DFT results

| compound | space group | system | theory | remark | result | experimental value |
|---|---|---|---|---|---|---|
| orthorhombic SrV₂O₆(001) on a tetragonal Li₂CN₂(101) substrate | - | - | r2SCAN+rVV10 with HSE06 band edges | - | valence band step from the substrate to the film -2.76 eV; conduction band step from the substrate to the film -3.48 eV | - |
| RbAuUSe₃ | Cmcm | - | r2SCAN+rVV10 | - | energy above the hull (EAH) 0.0 meV/atom; cohesive energy of the solid 4.36 eV/atom; crystal density 7.48 g/cm3 | - |
| SrLaYBiSe₆ | P2₁/c | - | r²SCAN | - | calculated minimum direct band gap 1.58 eV | - |
| TiNiPdIn | F-43m | - | r²SCAN | - | unscreened plasma energy of the conduction electrons 3.90 eV; energy of the lowest plasmon mode 13.34 eV; solar absorptivity of the opaque material 46 %; visible transmittance T_vis at a film thickness of 10 nm 23 %; interband ε2 averaged over 800–2500 nm 29 | - |
| BaMnBiF | P4/nmm | - | r2SCAN+rVV10 | - | elastic modulus c11 90.8 GPa; elastic modulus c12 20.2 GPa; elastic modulus c13 35.1 GPa; elastic modulus c33 51.6 GPa; elastic modulus c44 33.5 GPa; elastic modulus c66 23.3 GPa | - |
| RbTaTeO₆ | P3̄1c | - | r²SCAN | - | closest Te–O contact distance 1.94 angstrom; closest Ta–O contact distance 2.00 angstrom; closest Rb–O contact distance 2.92 angstrom | - |
| Zr₂VPdN | P4/mmm | point defect C_N, 1 of 6 replaced | r2SCAN+D3(BJ)-ATM | - | spin polarisation near the Fermi level -10.67 %; maximum site-projected spin moment 1.087 μB | - |
| YHfTiIr2 | F222 | - | PET-OMat-S (machine-learned potential) | - | mean atomic volume 21 Å3/atom | - |
| MoPdNi2Ge2 | P4mm | -1% uniaxial strain along [001] | GGA-PBEsol | - | mean atomic volume 13 Å3/atom | - |
| cristobalite-type boron arsenate | - | point defect V_B, under the most favorable growth conditions for the defect | r2SCAN with HSE06 band edges | further charges may be stable | defect formation energy at the valence band maximum (q = -3) 17.32 eV | - |
| strontium nitride fluoride | Fd3̄m | point defect V_F | HSE | - | charge-state transition level (+1/0) referenced to the VBM 0.90 eV; charge-state transition level (+1/0) under the CBM 1.55 eV; charge-state transition level (0/-1) referenced to the VBM 1.97 eV; charge-state transition level (0/-1) under the CBM 0.47 eV | - |
| Y₃O₃Se | R3̄ | temperature: 600 K | r²SCAN | - | frequency at 50% cumulative lattice thermal conductivity 70 cm-1; frequency at 90% cumulative lattice thermal conductivity 136 cm-1 | - |
| ordered Sr₀.₅Ca₀.₅O | R3̄m | - | PET-OMat-S (machine-learned potential) | - | VRH shear modulus G 61.00 GPa; Hill-averaged Young's modulus 150.0 GPa; elastic stiffness constant C11 171.3 GPa; elastic stiffness constant C12 53.79 GPa; elastic stiffness constant C13 51.18 GPa; elastic stiffness constant C33 176.5 GPa | - |
| cubic Si(110) covered by orthorhombic CsO(011) | - | - | r2SCAN+rVV10 | - | work per unit area to separate the interface into two free surfaces 0.365 J/m²; minimum atom–atom distance between film and substrate 3.85 angstrom; potential step due to the interface dipole -3.20 eV | - |
| La₆PtSe₂S₃ | C2/m | - | r2SCAN+rVV10 | - | imaginary dielectric function ε2 (interband only) at 0.5 eV 56; imaginary dielectric function ε2 (interband only) at 0.75 eV 34; imaginary dielectric function ε2 (interband only) at 1 eV 27; imaginary dielectric function ε2 (interband only) at 1.25 eV 15; imaginary dielectric function ε2 (interband only) at 1.5 eV 6.7; imaginary dielectric function ε2 (interband only) at 2 eV 3.0 | - |
| pentalithium aluminate | Pbca | point defect Al_Li, Wyck. 8c, x/a = 0.1, y/b = 0.14, z/c = 0.13 | r2SCAN with HSE06 band edges | further charges may be stable | spectral width of the emission at T = 300 K (h⁺ capture, initial q = +1) 0.93 eV | - |
| orthorhombic BiBO | - | point defect Be_B, Wyckoff site 4a, x = 0.0, y = 0.82, z = 0.08 | r2SCAN with HSE06 band edges | further charges may be stable | number of unpaired electrons in the 0 charge state 1; number of unpaired electrons in the -1 charge state 0.00 | - |
| Sc4Ni3Zn | P4/mmm | (101) surface, ending in half a plane of Ni over 2 Sc | r²SCAN | - | outward shift δz of outer Ni atoms with respect to mid-slab -0.52 angstrom | - |
| YAlS₃ | Ama2 | - | HSE | - | calculated monolayer band gap 3.51 eV | - |
| YPtAg₂ | I4/mmm | - | r²SCAN | - | free-carrier plasma frequency 4.83 eV; root-mean-square Fermi velocity 7.48 ×10⁵ m/s; figure of merit ρ0λ 17.3 ×10⁻¹⁶ Ω m²; ħω_p,min 4.52 eV; largest principal plasma frequency 4.97 eV; product of bulk resistivity and mean free path (ρ0λ) along the optimal axis 16.9 ×10⁻¹⁶ Ω m² | - |
| β-MoNi₄ | - | under biaxial strain of +1.5% in the (001) plane | SevenNet-0 (machine-learned potential) | - | mean atomic volume 12 Å3/atom | unstrained MoNi4 (I4/m): volume = 11.66 Å³/atom (diffraction) |
| Sr₃Al₂TiO₉ | P3̄m1 | - | HSE | - | calculated Eg 0.0 eV | - |
| UO₂Br | Cmcm | - | r2SCAN+rVV10 and HSE06 | - | low-frequency dielectric constant 14 | - |
| K₄Sr₂SnP₄ | Cc | - | r2SCAN+rVV10 | - | energy above the hull (EAH) 0.0 meV/atom; cohesive energy of the solid 3.08 eV/atom; crystal density 2.86 g/cm3; formation energy per atom including spin-orbit coupling -0.781 eV/atom | - |